Computed values

r2SCAN meta-GGA gives a Zr3Cu4Si2 contact to InAlAs2(001) an interface energy of 0.39 J/m².
r²SCAN+rVV10 predicts that hexagonal BeO(10-10) grown on chalcopyrite MgGeAs2(110) has a work of separation of 0.80 J/m², a shortest distance across of 2.05 Å and an interface dipole of -0.51 eV.
Experiment gives ZrSe3 (P21/m) a volume of 23.89 Å³/atom (diffraction). r2SCAN meta-GGA gives ZrSe3 (P21/m) a volume of 25.0 Å³ per atom.
r²SCAN with HSE06 band edges gives C on P's site in SrP2 (P21/c) (site 4e at 0.16 0.69 0.33, in the growth that favours it most) a formation energy with Fermi level at valence band top (charge +1) of 2.10 eV, a formation energy with Fermi level at valence band top (charge 0) of 2.28 eV and a formation energy with Fermi level at valence band top (charge -1) of 3.15 eV.
r2SCAN meta-GGA predicts that LiCo2 (Fd-3m, no. 227) has a volume of 12.5 Å³ per atom.
r2SCAN meta-GGA predicts that NiIr2 (P-3m1) has a field gradient's asymmetry (Ni) of 0.00.
r²SCAN+rVV10 predicts that C18H12N2O4Zn (P-1) has an energy above hull of 199 meV/atom, a cohesive energy of 5.35 eV/atom and a density of 1.61 g/cm³.
r2SCAN meta-GGA predicts that Cu2S (Pn-3m, no. 224) has a nearest neighbours (Cu–S) of 2.12 Å.